Computed values

Formula	Space group	Case	Functional	Result	experiment
CuCrF$_{6}$	P$\bar{1}$	-	HSE06	ρ$_{calc}$ 3.71 g cm⁻³	-
PtSeS	P3m1	-	r2SCAN	net spin moment 0.00 μB/atom	-
AgNbO(SeO3)2	Cmcm	-	HSE06+D3	calculated energy gap 3.09 eV	band gap 3.12 eV (powder, 295 K, diffuse reflectance)
hexagonal VB$_{2}$	-	pressurized to 10 GPa	PET-OMAD-S (machine-learned potential)	bulk modulus 290 GPa	VB2 (P6/mmm): bulk modulus 262 GPa (high-pressure X-ray diffraction)
CaSn2Sb2	P-3m1	on the lattice of CaZn2Sb2	r2SCAN	mean nearest-neighbour (NN) spacing 2.910 Å; ⟨d$_{NN}$⟩ (Sn site, 4-fold coordination) 2.988 Å	-
P$_{4}$S$_{5}$	P2$_{1}$/m	-	r2SCAN+D4	E$_{f}$ -0.18 eV/atom	P4S5 (P21): formation enthalpy -72.8 kcal/mol (298 K)
Hf$_{2}$RuPtAs$_{2}$	P$\bar{4}$m2	-	PBE	net spin moment 0.00 μB/atom	-
NbSe$_{2}$Br$_{2}$	P$\bar{1}$	-	PBE	calculated energy gap 1.07 eV	-